Rb3PaPu2Se6 [C2/m] by r²SCAN+rVV10 => cell volume per atom 31.9 A^3/atom
ZrRh [Cmcm] by r²SCAN => cell volume per atom 18.1 A^3/atom [measured: ZrRh (Pm-3m): volume 17.89 Å³/atom (diffraction)]
GeH4 [I-43m] by rev-vdW-DF2 (remark: doubtful: two programs disagree under rev-vdW-DF2) => cell volume per atom 14.6 A^3/atom
Cu₄(SO₄)Te [P1] by r²SCAN+rVV10 => cell volume per atom 13.4 A^3/atom
W₅Ru₃ [P4̄m2] by HISS => cell volume per atom 14.9 A^3/atom
BeZnGe₂N₄ [I4̄], at 1.5 GPa by PET-OMat-S (machine-learned potential) => cell volume per atom 10.4 A^3/atom
KAlPo₂ [I4/mcm] by r²SCAN+rVV10 => cell volume per atom 34.1 A^3/atom
Sr2AuIn [Amm2] by r²SCAN+SOC => cell volume per atom 32.5 A^3/atom
Hg₂AsI₂ [P1̄] by r²SCAN+D3(BJ) => cell volume per atom 33.8 A^3/atom
Pt₃V₂Se₈ [Pbam] by r²SCAN => cell volume per atom 22.0 A^3/atom
CaCdNb4O12 [C2/m], -1.5% uniaxial strain along [010] by GGA-PBEsol => cell volume per atom 12.8 A^3/atom
NaLi₃Sr₂Cd₁₂ [P6̄m2] by r²SCAN => cell volume per atom 24.1 A^3/atom
ZnCuAl₄O₈ [F4̄3m], at 4 GPa by r²SCAN => cell volume per atom 9.2 A^3/atom
B₂Br₃I₃ [Pm], at 6 GPa by BLYP+D3(BJ) => cell volume per atom 25.4 A^3/atom
NiMn₂N₂ [C2/m] by r²SCAN => cell volume per atom 10.9 A^3/atom
CaTiSe2 [R-3m] by r²SCAN => cell volume per atom 22.5 A^3/atom
SrNb₃O₇N [Cm] by r²SCAN => cell volume per atom 14.4 A^3/atom
RbRuCl₆ [Cccm] by r²SCAN+rVV10 => cell volume per atom 28.2 A^3/atom
Rb₃Bi₂PuTe₆ [C2/m] by r²SCAN+rVV10 => cell volume per atom 38.4 A^3/atom
Pd₃Si₄ [R3̄m], +2.4% biaxial strain in the (0001) plane by PET-MAD-S 1.6 (machine-learned potential) => cell volume per atom 16.1 A^3/atom
Cd2SiGeN4 [I-4], 1 + 1 superlattice by LAK => cell volume per atom 12.9 A^3/atom
KScSe₂ [R3̄m] by GGA-PBEsol => cell volume per atom 25.3 A^3/atom
Mg₉Ag₆Sb₈ [F4̄3m] by r²SCAN => cell volume per atom 25.7 A^3/atom
BaFeRhO6 [P312], at 4.5 GPa by BLYP (remark: doubtful) => cell volume per atom 14.2 A^3/atom